Simulation summary

## Ge12Pt4Y (space group Im-3)
r²SCAN results
Y 4d orbital occupancy per atom: 1.9
normalized first moment of the occupied Y 4d projected density of states about EF: -2.66 eV
Pt 5d orbital occupancy per atom: 8.9
normalized first moment of the occupied Pt 5d projected density of states about EF: -3.96 eV
Ge 4s orbital occupancy per atom: 1.5
normalized first moment of the occupied Ge 4s projected density of states about EF: -8.29 eV

## F8RaSr3 (space group Pm-3m)
r²SCAN results
m*_DOS (electrons): 0.52 m₀
effective density of states for electrons at T = 300 K: 9.5e+18 per cm³
energy offset of the second conduction band from the first: 0.79 eV
hole eff. mass: 2.8 m₀
valence band DOS mass: 5.7 m₀
Nv at 300 K: 3.4e+20 per cm³

## NdTe2 (space group P4/nmm), electrons
r2SCAN with spin–orbit coupling results
remark: The undoped crystal's own electrons and holes change the coefficient by 10 μV/K or more up to 10²⁰ per cm³ at 300 K, up to 10²¹ at 600 K and up to 10²¹ at 900 K, and the second set's often at heavier doping and lower temperature too. Those values, of which some even have their sign reversed, hang on the overlap, and on giving electrons and holes the same relaxation time. r2SCAN can close a real gap
Seebeck coefficient (1e+18 cm⁻³ doping, 600 K): 1 uV/K
Seebeck coefficient (1e+19 cm⁻³ doping, 600 K): 1 uV/K
Seebeck coefficient (1e+20 cm⁻³ doping, 600 K): 2 uV/K
Seebeck coefficient (1e+21 cm⁻³ doping, 600 K): 0 uV/K

## BCu2Nb2 (space group R-3m)
r²SCAN results
calculated band gap: 0.00 eV

## GePd8 (space group I4/mmm)
r²SCAN results
ε″ (interband, 0.5 eV): 128
ε″ (interband, 0.75 eV): 70
ε″ (interband, 1 eV): 44
ε″ (interband, 1.25 eV): 32
ε″ (interband, 1.5 eV): 24
ε″ (interband, 2 eV): 19

## AlLiO8Te2 (space group C2/m)
PBEsol results
calculated band gap: 1.41 eV

## Ge5SeTe4 (space group C2/m)
r2SCAN+rVV10 results
DOS(EF) (with SOC): 0.002 per eV per atom

## Br5In2MgTl (space group Cmc2_1)
r2SCAN+rVV10 results
distance to the convex hull: 82 meV per atom
cohesive energy (E_coh): 2.91 eV per atom
theoretical density: 4.77 g/cm³
spin-orbit-corrected formation energy per atom: -1.015 eV per atom

## C4I15La10 (space group P-1)
r2SCAN+rVV10 results
average Bader volume of La: 23.7 Å³
average Bader volume of C: 16.2 Å³
average Bader volume of I: 48.3 Å³

## GeSe2Sn (space group P2_1/m)
r2SCAN+rVV10 results
average Bader volume of Sn: 23.3 Å³
average Bader volume of Ge: 18.9 Å³
average Bader volume of Se: 28.4 Å³

## beta-tridymite silicon dioxide, sheared by +3.6% between the [1-100] and [0001] axes
PBEsol results
calculated minimum vertical band gap: 5.409 eV
measured: unstrained SiO2 (P42/mnm): optical gap 8.75 eV (single crystal, 290 K, optical absorption threshold)

## B2MoW (space group Pmc2_1)
r²SCAN results
DOS(EF) (with SOC): 0.46 per eV per atom

## AgCu4Ru2 (space group R3m), +1.5% isotropic strain within the (0001) plane
PBEsol results
average DOS within approximately ±0.2 eV of the Fermi level: 0.871 states/eV per atom
elastic strain energy: 6.957 meV per atom
⟨σ∥⟩ (tension positive): 5.682 GPa

## Cl6Na2PbSr (space group R3)
r2SCAN+rVV10 results
mh (∥ ab): 5.2 m₀
mh* (∥ c): 17 m₀

## La2Pt4InSb3 (space group P-4m2)
r²SCAN results
La 5d projected DOS at the Fermi level (states/eV per La atom): 0.48
La 4f projected DOS at the Fermi level (states/eV per La atom): 0.10
Pt 5d projected DOS at the Fermi level (states/eV per Pt atom): 0.21
In 5s projected DOS at the Fermi level (states/eV per In atom): 0.091
In 5p projected DOS at the Fermi level (states/eV per In atom): 0.28
Sb 5s projected DOS at the Fermi level (states/eV per Sb atom): 0.038

## Ba2CeN4Th (space group P2/m)
r²SCAN results
splitting of the top two valence bands: 0.00 eV

## BaCaV2O7 (space group Pnma)
r²SCAN results
specific heat capacity at constant volume cV (T = 298 K): 0.526 J g⁻¹ K⁻¹

## Sc4SeTe4 (space group C2/m)
r2SCAN+rVV10 results
ħω_p: 2.80 eV
RMS Fermi velocity: 4.16 ×10⁵ m/s
ρ·λ: 27.3 ×10⁻¹⁶ Ω m²
smallest principal plasma frequency: 2.21 eV
maximum plasma frequency: 3.11 eV
ρ0λ along the best axis: 22.7 ×10⁻¹⁶ Ω m²

## YIG (space group Ia-3d), structure optimized with r2SCAN+U
r2SCAN with its own U and V results
μ_spin(Fe): 4.04 Bohr magnetons
measured: ordered moment 3.75 μB (garnet, for Fe, octahedral (a) site, polarized neutron diffraction)

## normal spinel magnesium aluminum oxide
r2SCAN, Reuss's bound at 300 K results
r2SCAN-calculated K_Reuss at 300 K: 193.1 GPa
measured: bulk modulus 194 GPa (spinel, K' fixed at 4, high-pressure X-ray diffraction)

## BeI4LiRb (space group P2_1/m)
r2SCAN+rVV10 results
distance to the convex hull: 28 meV per atom
cohesive energy (E_coh): 2.89 eV per atom
theoretical density: 4.05 g/cm³
spin-orbit-corrected formation energy per atom: -1.133 eV per atom

## Li7N4Nb (space group P4_2/nmc)
r²SCAN results
minimum Nb–N interatomic distance: 1.96 Å
minimum Li–N interatomic distance: 2.10 Å

## a-CH (atomic ratio C:H = 92:8, ρ = 2.359 g/cm³)
r2SCAN+rVV10 results
remark: a learned potential made the glass; this method failed its lab check; its conductivities tend to be low
100 K thermal conductivity by the Allen-Feldman (AF) method: 0.438 W/(m·K)
150 K thermal conductivity by the Allen-Feldman (AF) method: 0.805 W/(m·K)
200 K thermal conductivity by the Allen-Feldman (AF) method: 1.17 W/(m·K)
250 K thermal conductivity by the Allen-Feldman (AF) method: 1.50 W/(m·K)
400 K thermal conductivity by the Allen-Feldman (AF) method: 2.22 W/(m·K)
500 K thermal conductivity by the Allen-Feldman (AF) method: 2.51 W/(m·K)

## Ba3O5Sc2Te (space group P4/mmm)
r²SCAN results
ε(0): 22.3

## CuGaTe2(110) grown on CuInTe2(110)
r2SCAN+rVV10 results
remark: this method missed its lab check
barrier height for electrons going from CuInTe2 to CuGaTe2: 0.38 eV

## SrHfGe2O7 (space group C2), at 300 K
r²SCAN results
frequency below which phonons contribute 50% of κL: 55 cm-1
frequency below which phonons contribute 90% of κL: 234 cm-1

## Al3CoCu2LiScTa (space group Pm)
HSE06 results
average DOS within approximately ±0.2 eV of the Fermi level: 0.456 states/eV per atom

## C13H13NO3S (space group P21)
r2SCAN+rVV10 results
b-axis hole effective mass: 7.2 m₀
hole effective mass along [100]: 11 m₀

## SeTi3 (space group I-4)
r²SCAN results
ε″ (interband, 3 eV): 15
ε″ (interband, 5 eV): 7.4

## a-Sb–S (24 at.% Sb and 76 at.% S)
r2SCAN+rVV10 results
remark: a learned potential made the glass; its conductivities tend to be high
Cahill-Pohl lower limit to the thermal conductivity at 300 K: 0.31 W/(m·K)
high-T Cahill-Watson-Pohl minimum thermal conductivity: 0.32 W/(m·K)
longitudinal wave velocity: 2.50 km/s
shear-wave velocity VS: 1.34 km/s

## Pt2Sc2Zn3 (space group C2/m)
r²SCAN results
elastic stiffness constant C11: 163 GPa
elastic stiffness constant C12: 102 GPa
elastic stiffness constant C13: 82.3 GPa
elastic stiffness constant C22: 191 GPa
elastic stiffness constant C23: 108 GPa
elastic stiffness constant C33: 155 GPa

## selenium (space group C222_1)
HSE06 with spin–orbit coupling results
relaxation-time-normalized electrical conductivity of the undoped crystal at 900 K: 5.4e-05 ×10¹⁸ per Ω m s